Simulation summary

compound  symmetry  case  experiment  functional  remark  result
MgAl10O16 (magnesium aluminum oxide)  R3m, No. 160  -  -  r2SCAN, from the elastic constants  -  compressional wave speed in the polycrystal 9.92 km/s; v_t (polycrystal) 5.57 km/s; Debye temperature (T_D) derived from the elastic tensor 866 K
Ag2Ir2O5  P2/m  -  -  DFT (r2SCAN)  -  magnetic moment 0.0 μB/atom
Sc6RuTe2 (scandium ruthenium telluride)  P-62m, No. 189  -  -  DFT (r2SCAN)  -  DOS at the Fermi level 0.96 per eV per atom
SrIrZn3  P4/nmm  -  -  DFT (r2SCAN)  -  5d orbital population per Ir atom (occupied states) 8.7; occupied Ir 5d band center relative to the Fermi level -2.33 eV; 3d orbital population per Zn atom (occupied states) 10; occupied Zn 3d band center relative to the Fermi level -7.12 eV
intermetallic ZrPtGa  P63/mmc, No. 194  -  -  r2SCAN+rVV10  -  formation energy -1.0 eV atom⁻¹
Na2CaPbCl6  R3  -  -  r2SCAN+rVV10  -  mean atoms-in-molecules (AIM) charge on Na 0.88 e; mean atoms-in-molecules (AIM) charge on Ca 1.61 e; mean atoms-in-molecules (AIM) charge on Pb 1.35 e; mean atoms-in-molecules (AIM) charge on Cl -0.79 e
VCl3  P-1  -  -  r2SCAN+U+rVV10  -  d_NN(V–Cl) 2.33 Å
Ba4As2S  I-42d  -  -  r2SCAN+rVV10  -  maximum phonon wavenumber 207 cm⁻¹; highest zone-center longitudinal optical phonon frequency 207 cm⁻¹; average phonon frequency ⟨ω⟩ 102 cm⁻¹; first-moment Debye temperature 195 K; width of the widest forbidden frequency range between phonon bands 0 cm⁻¹; vibrational energy at 0 K 18.9 meV/atom
Ir3Ge2P2  P21/c  -  -  DFT (r2SCAN)  -  C_abs/V of a small sphere in water (400–700 nm) 11 μm²/μm³; C_abs/V of a small sphere in water (700–1350 nm) 5.1 μm²/μm³
CsTiCl5  Imm2  -  -  r2SCAN+rVV10  -  ΔE(VB1–VB2) 0.07 eV
intermetallic LiTiRhPb  F-43m, No. 216  -  -  DFT-PBEsol  -  Poisson's ratio (Voigt–Reuss–Hill average) 0.334; polycrystalline longitudinal sound velocity 4.485 km/s; v_t (polycrystal) 2.241 km/s; elastic-constant Debye temperature T_D 298.6 K
intermetallic Mg3ZnIn  C2/m, No. 12  neutral Mg vacancy defect (Vac_Mg) (next to 3 In, 7 Mg and 3 Zn), relative to the pure elements, supercell of 30 atoms  -  r2SCAN+SOC  doubtful: it includes the strain energy of another functional's geometry  ΔE_f 0.7 eV
AsNdSe  P21/m, No. 11  -  -  hybrid DFT (HSE06)  4f levels left out  calculated E_gap 0.2 eV
Tm2Cu2O5 (thulium copper oxide)  Pna21, No. 33  -  -  DFT (r2SCAN)  -  average second-order on-site IFC of Tm atoms 235 N/m; average second-order on-site IFC of Cu atoms 208 N/m; average second-order on-site IFC of O atoms 185 N/m
V2TiMoO8  Immm  (010) surface, 9.8 Å film  -  DFT-PBEsol  -  near-Fermi-level density of states (DOS, window half-width ≈ 0.2 eV) 0.424 states/eV per atom; electron spin polarization in an energy window around E_F 35.09 %; maximum local spin moment 1.362 Bohr magnetons
YScSe2  R-3m  -  -  DFT (r2SCAN)  -  formation energy -1.9 eV atom⁻¹
cubic perovskite CoF3Tl  -  -  -  r2SCAN+U  -  density of states effective mass for electrons 15 mₑ; 300 K effective density of conduction-band states N_C 1.4e+21 cm⁻³; energy of the next same-spin conduction band above the lowest conduction band 0.05 eV; hole mass 8.1 mₑ; density-of-states mass m_d* for holes 15 mₑ; effective density of states in the valence band at 300 K 1.4e+21 cm⁻³
L12 Pt3In  Pm-3m  -1.6% uniaxial strain along [110]  unstrained Pt3In (Cu3Au type, Pm-3m): band gap 0 eV (a metal, no gap)  DFT-PBEsol  -  calculated E_gap 0.0 eV
Ni2PdSi (nickel palladium silicide)  Cmcm, No. 63  -  -  DFT (r2SCAN)  -  modulus of rigidity (G) 67.6 GPa; Young's modulus E 182 GPa; transverse contraction ratio 0.35; crystal density 8.67 g/cc; B 201 GPa; universal elastic anisotropy (A_U) 0.58
Y2Zr3Ga4  P21/c  -  -  DFT (r2SCAN)  -  bandwidth of spin-wave excitations 337 meV
Y2AgGa9  P4/mmm  -  -  DFT (r2SCAN)  -  C_abs/V of a small sphere in water (400–700 nm) 7.8 μm²/μm³; C_abs/V of a small sphere in water (700–1350 nm) 2.6 μm²/μm³
BLiSi2  P42/nmc, No. 137  -  -  HSE06 + spin-orbit coupling  -  S_c (undoped, 900 K) 729 μV/K
Mn10Pb3Si3 (manganese lead silicide)  Cm, No. 8  -  -  DFT (r2SCAN)  -  crystal density 7.57 g/cc; formation energy with respect to competing phases 291 meV/atom; cohesive energy 3.34 eV atom⁻¹
intermetallic Ca3Cu4Sn4  Immm, No. 71  -  -  DFT (r2SCAN)  -  crystal density 5.99 g/cc
C12H10Br2CdN2O4  P-1, No. 2  -  -  DFT-PBEsol  doubtful: it includes the strain energy of another functional's geometry  formation energy -0.4 eV atom⁻¹
ordered InAs0.2P0.8(110) surface  Cmc21, No. 36  -  -  r2SCAN+rVV10  -  γ_surf 0.7 J/m²
hexagonal diamond silicon  -  -  band gap 1.2 eV (4-layer polytype, optical transmission)  r2SCAN + spin-orbit coupling  -  r2SCAN+SOC band gap 0.59 eV
Y4Ir3Pd  P4/mmm  -  -  DFT (r2SCAN)  -  bare Drude plasma energy 4.80 eV; lowest of the three principal unscreened plasma energies 4.57 eV; energy of the lowest-lying plasmon 10.81 eV; plasmonic quality factor −ε_1/ε_2 at 633 nm 0.67; solar absorptance at zero transmittance 38 %; visible light transmittance of a 10 nm film 43 %
thorium tetrachloride  I41/a, No. 88  evaluated at temperature T = 300 K  -  r2SCAN+rVV10  -  heat-carrier mean free path (median) 40 nm; median group velocity of heat-carrying phonons 1.9 km/s; median phonon scattering time for heat-carrying modes 20 ps
BeCdSeTe  Pmm2, No. 25  ε_biax = +1.5% in the (100) plane, all other strains zero  -  hybrid DFT (HSE06)  -  lowest ω_opt(Γ) (< 0 if imaginary) 69.42 cm⁻¹
single-layer α-In2Se3 (octahedral indium down)/tantalum diselenide  -  -  -  r2SCAN+rVV10  -  ideal work of separation (unrelaxed) 0.253 J/m²; interfacial separation d_int 3.404 Å; work function Φ of the contact 5.613 eV; VL shift on addition of the two-dimensional layer -1.346 eV
alpha-B2CuO6Sr2  -  -  -  r2SCAN and HSE06  -  band center of the strongest IR absorption 1177 cm⁻¹; absolute infrared intensity of the most intense band 2251 km/mol; total infrared absorption intensity 7269 km/mol; max. polar LO freq. 1395 cm⁻¹